In the lab, Nb5Ga4 (P63/mcm) shows a volume of 16.60 Å³/atom (diffraction). When Nb$_{5}$Ga$_{4}$ in P6$_{3}$/mcm, no. 193 is calculated with a learned potential, at 300 K with vibrations, on a structure that the potential relaxed and DFT didn't, the volume at 300 K from a machine-learned potential including vibrational effects is 16.58 Å^3/atom. We ran r²SCAN on Y$_{2}$ON in I4$_{1}$/amd, no. 141 and found that its ΔH$_{f}$ is -2.58 eV per atom. We ran r²SCAN on the (110) surface of ruthenia in Pa$\bar{3}$, no. 205 (5.1 Å thick film) and found that its near-Fermi-level density of states (DOS, window half-width ≈ 0.2 eV) is 0.558 states/eV per atom. When Cs$_{4}$CoO$_{2}$Te in Imm2, no. 44 is calculated with r²SCAN, the magnetic moment per atom is 0.00 μB per atom. When unstrained SrCN2 (R-3m) is measured, the volume is 17.12 Å³/atom (293 K, diffraction). We ran PBEsol on β-SrCN2 in R-3m (+0.8% biaxial strain in the (0001) plane) and found that its V/N is 17.1 Å^3/atom. When YScN$_{2}$ in P$\bar{4}$m2, no. 115 (at the lattice parameters of YGaN$_{2}$) is calculated with PBEsol, the bulk modulus K is 187 GPa. We ran r²SCAN on Li4AgCl5 in I4/m and found that its ΔH$_{f}$ is -1.77 eV per atom. When V$_{5}$SiSb$_{2}$ in I4/mcm, no. 140 is calculated with r²SCAN, the V/N is 15.7 Å^3/atom. When Sr$_{4}$Be$_{3}$Si$_{3}$F$_{2}$ in R3m, no. 160 is calculated with r²SCAN, the bulk modulus K is 62 GPa. When B2 lanthanum monoarsenide is calculated with r2SCAN+rVV10, the calculated bandgap energy is 0.00 eV. We ran r²SCAN on Na2MgSnS4 in I-4 and found that its magnetic moment per atom is 0.00 μB per atom. When cubic perovskite NaMoO$_{3}$ is calculated with r²SCAN, the transport spin polarization (negative if minority spins dominate) is 5 %. When Fe$_{3}$O$_{5}$ in C2/c, no. 15 is calculated with r2SCAN+U, the calculated bandgap energy is 0.00 eV. When an ultrathin sheet of Mo$_{3}$WSe$_{8}$ is calculated with LDA, the electron affinity χ is 3.99 eV. We ran r2SCANh on Ba2LuTaO6 in Fm-3m and found that its ΔH$_{f}$ is -3.50 eV per atom. When YScH$_{4}$Cl$_{2}$ in Pm, no. 6 is calculated with r2SCAN+rVV10, the ΔH$_{f}$ is -1.29 eV per atom.